r2SCAN predicts that CeNi2Sb2 [I4/mmm, #139] has a volume of 20.2 Å³/atom.

PBE+U gives Ac2MgVO6 [Pmna] a density of 8.08 g/cm³.

HSE06 gives CsI2Br [Pmn21, #31] a volume of 57.1 Å³/atom.

r2SCAN gives BiScWO6 [P3, #143] a density of 7.26 g/cm³, an energy above competing phases of 38 meV/atom and a cohesive energy of 5.97 eV/atom.

HSE06 gives KMn2Zn2As3 [P4mm] an energy of formation of -0.49 eV/atom.

r²SCAN+rVV10 predicts that Rb2Tl3InCr6O24 [C2/m, #12] has a density of 4.56 g/cm³ and a cohesive energy of 4.57 eV/atom.

MACE-MPA-0 (machine-learned potential) gives chalcopyrite AgAlSe2 a highest zone-centre vibration of the computed cell of 342.5 cm⁻¹.

r²SCAN+rVV10 gives kesterite-type Cu2ZnSnS4 a volume of 19.6 Å³/atom. In the lab, it shows a volume of 20.02 Å³/atom (293 K, diffraction).

PBEsol gives zinc-blende AlAs (+0.75% axial strain in the [111] direction) a shear modulus (Hill average) of 39.55 GPa, a Young's modulus (Hill average) of 100.1 GPa, an energy relative to the unstrained cell of 0.488 meV/atom, a uniaxial stress, positive in tension of 0.932 GPa and a Poisson's ratio (Hill average) of 0.265. In the lab, unstrained AlAs (F-43m) shows a shear modulus of 42.4 GPa, a Young's modulus of 116 GPa and a Poisson's ratio of 0.27.

r2SCAN gives Cu2FeHfS4 [P-4m2, #115] an energy of formation of -0.74 eV/atom.

LDA predicts that β-cristobalite SiO2 [I-42d, #122] (+2% biaxial (001) strain at constant perpendicular cell length) has a mean electron mass of 0.56 m_e. In experiments on SiO2 (amorphous), the electron mass is 0.5 m_e (film, tunnelling effective mass, thermally grown thin oxide, Fowler-Nordheim tunnelling).

PBEsol predicts that W [Im-3m] (-1% biaxial strain in the (001) plane) has a resistivity times mean free path, ρλ (in the basal plane) of 7.628 10⁻¹⁶ Ω m², a resistivity times mean free path, ρλ (along c) of 7.888 10⁻¹⁶ Ω m², an energy relative to the unstrained cell of 5.651 meV/atom and a mean in-plane stress, positive in tension of -6.102 GPa.

at 0 K, r²SCAN+rVV10 predicts that WTeO5 [P21, #4] has a largest clamped Pockels coefficient r of 27.61 pm/V, a largest clamped n³r of 275.1 pm/V and a clamped n³r over the permittivity along the field in the best direction of 12.93 pm/V.

LDA predicts that ScAlN2 [P-4m2, #115] (under biaxial strain of +0.75% in the (100) plane) has a hole mass (harmonic mean over directions) of 1.849 m_e.

r2SCAN predicts that Mo5N6 [P63/mcm, #193] has an energy of formation of -0.47 eV/atom.

r²SCAN+rVV10 gives Rb2CuCl4 [Cmce, #64] a volume of 27.5 Å³/atom. Measurements on it find a volume of 28.70 Å³/atom (diffraction).

PBE gives Ti4FeSiSb2 [I4/mcm, #140] a density of 6.42 g/cm³, an energy above competing phases of 63 meV/atom, a cohesive energy of 5.05 eV/atom and a states at Fermi level of 0.73 per eV per atom.

r2SCAN gives Y2AsS [R-3m, #166] a density of 5.16 g/cm³, an energy above competing phases of 2 meV/atom, a cohesive energy of 5.59 eV/atom and a states at Fermi level of 0.30 per eV per atom.

PBEsol gives an ultrathin sheet of PtO2 a lowest optical phonon at the zone centre (negative if imaginary) of 497.2 cm⁻¹.

HSEsol predicts that BeTe [F-43m, #216] has a calculated smallest direct gap of 4.478 eV. Experimentally, BeTe (F-43m) has a smallest direct gap of 4.1 eV (zinc blende, 300 K, optical reflection).

r²SCAN+D4 predicts that I7Cl [P1, #1] has a density of 4.31 g/cm³.

PBE predicts that marcasite-type FeSe2 has a calculated band gap of 0.32 eV. Experimentally, FeSe2 (Pnnm) has a band gap of 1.0 eV (orthorhombic).

r2SCAN gives BiPtSe [P213, #198] a density of 11.66 g/cm³, an energy above competing phases of -22 meV/atom, a cohesive energy of 3.89 eV/atom and a states at Fermi level of 0.47 per eV per atom.

LDA predicts that InGaAsSb [R3m, #160] (remark: doubtful) has a shear modulus (Hill average) of 29.96 GPa, a Young's modulus (Hill average) of 76.59 GPa, an elastic constant C11 of 102.5 GPa, an elastic constant C12 of 39.50 GPa, an elastic constant C13 of 30.09 GPa and an elastic constant C33 of 113.1 GPa.

r²SCAN+U gives Ba2Fe6O11 [C2/m, #12] a largest atomic moment of 4.00 μB, a magnetisation of 0.00 T and a lead of parallel spins over the best other order of -173 meV per magnetic atom.

LDA predicts that alpha-alane (AlH3) (under biaxial strain of -1% in the (10-10) plane) has an energy relative to the unstrained cell of 1.040 meV/atom and a mean in-plane stress, positive in tension of -1.336 GPa.

rev-vdW-DF2 gives Sr2ZnN2 [I4/mmm, #139] a volume of 19.2 Å³/atom. When Sr2ZnN2 (I4/mmm) is measured, the volume is 19.24 Å³/atom (diffraction).

PBEsol gives GaAl2P2Sb [I-4m2, #119] a shear modulus (Hill average) of 39.26 GPa, a Young's modulus (Hill average) of 99.70 GPa, an elastic constant C11 of 133.4 GPa, an elastic constant C12 of 28.98 GPa and an elastic constant C13 of 53.66 GPa.

DD-r²SCANH with spin-orbit coupling predicts that Tl3TaSe4 [I-43m, #217] has a calculated band gap of 2.67 eV.

r2SCAN predicts that NaCl-type YSe has a width of the clear window above the lowest plasmon of 0.00 eV, a width of the hyperbolic range of photon energy of 0.00 eV, a chroma C* of 46, a lightness L* of 82, a redness a* of 3 and a yellowness b* of 46.

HSE06 predicts that Ta3NbSiTe4 [Pbam, #55] has a calculated band gap of 0.00 eV.

HSE06 gives Cs2PaF7 [C2/c, #15] a calculated least direct gap of 6.28 eV.